Simulation summary

| Crystal | Symmetry | Case | Method | Remark | Result | measured |
|---|---|---|---|---|---|---|
| brannerite-type V₂ZnO₆ | - | - | r2SCAN+rVV10 | - | min. optical phonon freq. 78 cm⁻¹; ω_max(Γ) with LO–TO splitting 975 cm⁻¹; combined spectral width of the hyperbolic regions 672 cm⁻¹ | - |
| perovskite MgKH₃ | - | - | G0W0 from r2SCAN | - | lowest direct r2SCAN+G0W0 bandgap 7.40 eV; G₀W₀/r²SCAN gap difference E_g(direct) − E_g(fundamental) 2.17 eV | - |
| LaSBr | P4/nmm | - | r2SCAN+D4 | - | magnetic moment per atom 0.00 μB/atom | - |
| EuRhIn2 | Cmcm | - | r2SCAN | - | computed bandgap 0.00 eV | - |
| TaTl₃S₄ | I-43m | - | r2SCAN+rVV10 | - | volume 28.0 Å³/atom | volume 28.20 Å³/atom (diffraction) |
| AlYScN₃ | P3m1 | - | PBEsol | - | elastic stiffness c33 430.2 GPa; elastic stiffness c44 127.3 GPa; ν_H 0.244; isotropic aggregate V_P 8.605 km/s; polycrystalline shear wave velocity 5.008 km/s; elastic Debye temperature θ_D 738.6 K | - |
| RhNiTi2 | P4/mmm | on the lattice of RhNiAl2 | r2SCAN | - | density of electronic states g(E) within roughly 0.2 eV on either side of the Fermi level 1.112 states/eV per atom | - |
| antiperovskite Mn3IrN | Pm-3m | - | r2SCAN | - | ΔH_f -0.51 eV/atom | - |
| Al₂CoO₄ spinel | - | - | AM05 | - | largest single-site spin moment (m_max) 2.293 μB | ordered moment 1.9 μB (spinel, for Co, collinear, along [001]) |
| Ta8W2Al5 | Cmmm | - | PBE | - | density ρ 12.84 g cm⁻³; decomposition energy ΔE_d (compound minus competing phases) 16 meV per atom; E_coh 6.82 eV/atom; DOS(E_F) 0.45 per eV per atom | - |
| beta-Sn | I4₁/amd | at a pressure of 1 GPa | PBEsol | without LO-TO splitting | ω_max(Γ) 138 cm⁻¹ | Sn (β-Sn, I41/amd) at ambient pressure: highest zone-centre phonon 132.5 cm⁻¹ (Γ5 mode, neutron scattering) |
| BaV2H2 | P-3m1 | - | PBEsol | without LO-TO splitting | ω_max(Γ) 1648 cm⁻¹ | - |
| Al₂RhTi | P3m1 | - | r2SCAN | - | bulk modulus B_0 127 GPa | - |
| K4Ca2As2Te | I4/mmm | - | an optimally tuned hybrid (PBE-based) | - | tuned SR EXX fraction 32.4 %; spread of the WF selected for tuning 3.46 Å² | - |
| CoLiF₄ | I4₁md | - | r2SCAN | - | ΔH_f -2.51 eV/atom | - |
| GaN: GaN with 1 O and 3 H added, and 1 Ga and 1 N removed, in charge state +1, structure 96ff25 | - | - | PBEsol | - | energy relative to the starting structure -1.77 eV | - |
| CuCa₃Na₂Sb₃ | Amm2 | - | HSE06 | - | ΔH_f -0.84 eV/atom | - |
| SnNiCl₆ | R3 | - | LDA | - | minimum optical phonon frequency ω_min at the Γ point (imaginary modes negative) 105.6 cm⁻¹ | - |
| Ru₂TaBa₃O₉ | P4/mmm | - | SevenNet-l3i5 (machine-learned potential) | not the ground state | modulus of rigidity (Hill average) 67.76 GPa; E_VRH 176.2 GPa; elastic stiffness c11 276.7 GPa; elastic stiffness c12 117.6 GPa; elastic stiffness c13 100.6 GPa; elastic stiffness c33 174.8 GPa | - |
| pyrite FeS₂ | Pa-3 | - | PET-OMAD-S (machine-learned potential) | - | isotropic aggregate V_P 8.028 km/s; polycrystalline shear wave velocity 4.938 km/s; elastic Debye temperature θ_D 697.4 K | longitudinal speed of sound 8.4 km/s (pyrite), transverse speed of sound 5.05 km/s (pyrite), Debye temperature 645 K (from Debye-type fit to thermal expansion) |
| Co3NiB4 | Pm | - | r2SCAN | - | magnetic moment per atom 0.00 μB/atom | - |
| Sn₂LaNaS₄ | I-4m2 | gap: own, wavelength: 589, thickness: 500 | r2SCAN | - | computed Kane energy at the minimum direct band gap 0.00 eV | - |
| BiNaS₂ | R-3m | biaxial ε_∥ = -1.5%, (0001) plane | PBE+D3(BJ) | - | computed lowest direct bandgap 1.648 eV | BiNaS2 (alloy, Fm-3m): band gap 1.4 eV (nanostructure, optical absorption) |
| AuLi₂Na₂ | P4/nmm | - | r2SCAN | - | density ρ 3.36 g cm⁻³; decomposition energy ΔE_d (compound minus competing phases) 74 meV per atom; E_coh 1.95 eV/atom; DOS(E_F) 0.38 per eV per atom | - |